Within r2SCAN+rVV10 with HSE06 band edges, the Cs$_{2}$SnCl$_{6}$(100) [Fm-3m]/WO$_{3}$(001) [P4/nmm] interface is found to have a valence band discontinuity ΔE$_{v}$ (positive if higher in Cs$_{2}$SnCl$_{6}$) of 1.12 eV and a conduction band discontinuity ΔE$_{c}$ (positive if higher in Cs$_{2}$SnCl$_{6}$) of 3.37 eV.

BiTl$_{2}$AsTe$_{4}$ in P2/m was studied in r2SCAN+rVV10, where its effective mass of holes at an angle of 16° to [101] equals 0.18 m_e and its effective mass of holes in the plane normal to that direction equals 0.17 m_e.

TaAsO$_{5}$ in P4/nmm (under uniaxial strain of -2.4% in the [110] direction) was studied in r²SCAN, where its lowest Γ-point phonon frequency excluding acoustic modes (imaginary reported as negative) equals -92.63 cm^-1, its ε$_{∞}$ (isotropic average) equals 3.928 and its n$_{∞}$ (orientational average) equals 1.982.

Within r²SCAN, Zn$_{4}$CuNi$_{5}$ in P4/mmm is found to have an imaginary part of the dielectric constant due to interband transitions at 3 eV of 6.7 and an imaginary part of the dielectric constant due to interband transitions at 5 eV of 8.4.

Al$_{2}$Zn$_{3}$Se$_{6}$ in R3 was studied in r²SCAN, where its root-mean-square displacement of Zn along one axis at 298 K equals 0.117 Å, its root-mean-square displacement of Al along one axis at 298 K equals 0.103 Å and its root-mean-square displacement of Se along one axis at 298 K equals 0.102 Å.

Zn$_{4}$VTi in P4/mmm was studied in r²SCAN, where its spin polarisation at the Fermi level equals 0.0 %.

Within r²SCAN, Am$_{2}$Ge in P-62m is found to have a total DOS at the Fermi energy calculated with SOC of 1.06 per eV per atom.

AuK$_{2}$Cs$_{3}$Sb$_{2}$ in R-3m (same cell size and shape as Cs$_{3}$K$_{2}$AuAs$_{2}$) was studied in vdW-DF2, where its calculated band gap E$_{g}$ equals 1.4 eV.

Hole transport in GaZr$_{2}$P$_{3}$O$_{12}$ in R-3c was studied in r2SCAN + spin-orbit coupling (remark: The holes are so heavy that they may hop rather than move in bands, which the calculation assumes), where its Seebeck coefficient (1e+18 cm⁻³ doping, 900 K) equals 775 μV K⁻¹, its Seebeck coefficient (1e+19 cm⁻³ doping, 900 K) equals 577 μV K⁻¹, its Seebeck coefficient (1e+20 cm⁻³ doping, 900 K) equals 378 μV K⁻¹ and its Seebeck coefficient (1e+21 cm⁻³ doping, 900 K) equals 173 μV K⁻¹.

Cs3RbNa2P2 in P3m1 was studied in r²SCAN, where its effective mass of electrons equals 0.20 m_e.

BeCu2SnS4 in I-42m was studied in HSE12, where its calculated lowest direct band-gap energy E$_{dir}$ equals 1.766 eV.

In experiments on TiAsTe (Immm), the volume is 20.00 Å³/atom (153 K, diffraction). Within r²SCAN, TiAsTe in C2/m is found to have a V/N of 20 Å^3/atom.